Simulation summary

At the r2SCAN+rVV10 with HSE06 band edges level, cubic BaF2 (111)/rhombohedral KBrO3 (11-20) shows a valence offset (film less substrate) of -2.10 eV and a conduction offset (film less substrate) of 1.95 eV.
According to r2SCAN, Pt2AuGa2 (P4/mbm) has a states at the Fermi level per eV per atom of its element (Pt 5d) of 0.17, a states at the Fermi level per eV per atom of its element (Au 5d) of 0.070, a states at the Fermi level per eV per atom of its element (Ga 4s) of 0.030 and a states at the Fermi level per eV per atom of its element (Ga 4p) of 0.18.
At the PBEsol level, PdBa2H4 (#139) (remark: without LO-TO splitting) shows a top optical phonon of 1732 cm⁻¹.
At the r2SCAN level, Cu2Pt8Cr (#12) shows an electrons per atom (filled shells, Cr 3d) of 4.9, a band centre from the Fermi level (filled shells, Cr 3d) of -2.14 eV, an electrons per atom (filled shells, Pt 5d) of 9.0, a band centre from the Fermi level (filled shells, Pt 5d) of -3.47 eV, an electrons per atom (filled shells, Cu 3d) of 9.7 and a band centre from the Fermi level (filled shells, Cu 3d) of -2.35 eV.
At the r2SCAN level, Pt4HfLa2Si3 (#115) shows an interband ε2 (0.5 eV) of 78, an interband ε2 (0.75 eV) of 45, an interband ε2 (1 eV) of 24, an interband ε2 (1.25 eV) of 15, an interband ε2 (1.5 eV) of 14 and an interband ε2 (2 eV) of 15.
At the r2SCAN+rVV10 level, the (2-12) surface of (NO)(PF6) (P-1) shows a surface energy of 0.26 J/m².
According to r2SCAN+rVV10, Cu2ZnSnTe2Se2 (P1) has a net moment of 0.00 μB per atom.
According to r2SCAN+rVV10, SmNaTe2 (#166) has a mean Bader charge (Na) of 0.86 e, a mean Bader charge (Sm) of 1.77 e and a mean Bader charge (Te) of -1.31 e.
According to r2SCAN, SrAuGa3 (I4mm) has a nearest neighbours (Au–Ga) of 2.58 Å and a nearest neighbours (Sr–Ga) of 3.32 Å.
According to perturbation theory (r2SCAN), ordered GaSb0.125As0.875 (#216) has an electronic permittivity, as AMSET was given it of 12.4.
At the BEEF-vdW level, InBa3O (#221) shows a bulk modulus of 31 GPa.
According to r2SCAN, LaIrCuGe2 (I-4m2) has a unscreened plasma energy of free electrons of 4.28 eV, a least unscreened plasma energy over polarisations of 3.65 eV, a lowest plasmon of 14.49 eV, a sunlight absorbed by an opaque piece of 46 %, a daylight through a 10 nm film of 35 % and a width of hyperbolic range of 0.00 eV.
At the r2SCAN level, RuNiTi2 (#123) shows an interband ε2 (3 eV) of 28 and an interband ε2 (5 eV) of 14.
According to r2SCAN with HSE06 band edges, the Mo_V defect in V3AlO9 (#15) (8f site, fractional coordinates 0.12, 0.1, 0.18) has a zero phonon line (hole capture at charge 0) of 3.01 eV, a relaxation energy (hole capture at charge 0) of 0.48 eV, a mean phonon energy (hole capture at charge 0) of 100 meV and an emission peak if radiative (hole capture at charge 0) of 2.53 eV.
At the r2SCAN+rVV10 level, diarsenic trisulfide (As2S3) (#12) shows a calculated band gap of 0.96 eV. When As2S3 (amorphous) is measured, the optical gap is 2.35 eV.
At the r2SCAN level, PdRh (#166) shows a density of 12.14 g/cm³, an energy above competing phases of 44 meV/atom, a cohesive energy of 4.73 eV/atom and a states at Fermi level of 1.75 per eV per atom.
At the r2SCAN level, tricopper silicide (Cu3Si) (#59) shows an interband ε2 (3 eV) of 18 and an interband ε2 (5 eV) of 7.3.
At the MS-B86bl level, ZnAgAu2 (#123) (under an applied pressure of 8 GPa) shows a volume of 15.5 Å³ per atom.
According to r2SCAN, ordered Mg0.4Hg0.4Zn0.2S (#160) (using the Cd2Hg2ZnS5 cell parameters) (remark: without LO-TO splitting) has a top optical phonon of 374 cm⁻¹.
At the r2SCAN level, TiPd8Sn2 (C2/m) shows a unscreened plasma energy of free electrons of 3.17 eV, a least unscreened plasma energy over polarisations of 2.75 eV, a plasmonic quality −ε1/ε2 at 633 nm of 0.23, a sunlight absorbed by an opaque piece of 37 %, a daylight through a 10 nm film of 17 % and a width of hyperbolic range of 0.00 eV.
At the LAK level, sodium lutetium sulfide (NaLuS2) (#166) shows an energy of formation of -2.10 eV per atom.
According to r2SCAN + spin-orbit coupling, selenium monosulfide (SeS) (#5) has a undoped Seebeck coefficient with scattering by density of states (900 K) of -237 μV/K.
At the r2SCAN+rVV10 level, Fddd RuAl2(111) on F-43m ZnTe(110) shows a work of separation of 1.08 J/m², a shortest distance across of 2.49 Å and an interface dipole of -0.689 eV.
According to r2SCAN, GaIr5Fe4 (#123) has a states at the Fermi level of 0.25 per eV per atom.
According to PBEsol, AlIrMnTa (#216) (+1.5% axial strain along [111] at fixed cross-section) has a lowest optical phonon at the zone centre (negative if imaginary) of 163.0 cm⁻¹.
At the r2SCAN level, Ca2Si5N8 (#9) (remark: signs depend on the cell's orientation) shows a piezoelectric strain coefficient (d11) of 0.0 pC/N, a piezoelectric strain coefficient (d12) of -0.1 pC/N, a piezoelectric strain coefficient (d13) of -0.2 pC/N, a piezoelectric strain coefficient (d15) of -0.5 pC/N, a piezoelectric strain coefficient (d24) of 0.1 pC/N and a piezoelectric strain coefficient (d26) of 1.0 pC/N.
According to r2SCAN+rVV10, Mg2Rb2S3 (#12) has an energy above hull of 12 meV/atom, a cohesive energy of 3.64 eV/atom and a density of 2.76 g/cm³.
At the r2SCAN+rVV10 level, C10H5FN2 (#2) shows an energy above hull of 397 meV/atom, a cohesive energy of 5.47 eV/atom and a density of 1.46 g/cm³.
At the r2SCAN level, SnZr4C2Se (#187) shows a nearest neighbours (Zr–C) of 2.33 Å, a nearest neighbours (Zr–Se) of 2.78 Å and a nearest neighbours (Zr–Sn) of 3.12 Å.
According to r2SCAN+rVV10, ZrBa2Se4 (#139) (remark: without LO-TO splitting) has a top optical phonon of 249 cm⁻¹.
According to PET-OMAD-S (machine-learned potential), rock-salt ScN (Fm-3m) (+1.5% biaxial strain in the (110) plane) has a volume of 11.4 Å³ per atom. Experimentally, unstrained ScN (Fm-3m) has a volume of 10.94 Å³/atom (diffraction).
At the r2SCAN level, Au2Mg3Y2 (#12) shows a nearest neighbours (Mg–Au) of 2.72 Å and a nearest neighbours (Y–Au) of 3.01 Å.